Within r²SCAN, Au5Sb in Cmmm is found to have a plasma frequency of 6.09 eV, a rms Fermi velocity of 9.21 ×10⁵ m/s, a resistivity times mean free path of 12.9 ×10⁻¹⁶ Ω m², a lowest plasma frequency of 5.51 eV, a highest plasma frequency of 6.76 eV and a resistivity times mean free path along best axis of 10.6 ×10⁻¹⁶ Ω m².
Within r2SCAN+rVV10 shifted to the HSE06 gap, C5H9N3S in P-1 is found to have a refractive index at long wavelengths of 1.89, an electronic permittivity of 3.57, a refractive index at 589 nm of 2.00, a birefringence at long wavelengths of 0.740, a birefringence at 589 nm of 0.954 and an onset of direct absorption at 1 per μm of 3.62 eV.
Within HSE, AsDyO in Imm2 (remark: 4f levels left out) is found to have a calculated band gap of 0.00 eV.
Within r2SCAN+rVV10, Na7Al2Sb5 in P21/m is found to have a distance to the next valence band of 0.28 eV.
Within r²SCAN, B4F2H5NaO8 in P-1 is found to have a r2SCAN gap without the coupling of 6.90 eV.
Within r²SCAN, NS3Y3 in Pnma (temp. 600 K) is found to have a lattice thermal conductivity (a) of 1.3 W/(m K), a lattice thermal conductivity (b) of 2.8 W/(m K) and a lattice thermal conductivity (c) of 1.1 W/(m K).
A neutral Zr vacancy in Hf3N4Zr in R3m (32-atom host supercell, chemical potentials taken from the elemental phases) was studied in rMS-RPBEl (remark: doubtful: it includes the strain energy of another functional's geometry), where its defect formation energy equals 3.00 eV.
alpha-lithia (+4.5% strain along [001], no Poisson relaxation) was studied in HSE, where its calculated band gap equals 6.46 eV. When unstrained Li2O (Fm-3m) is measured, the band gap is 8.0 eV.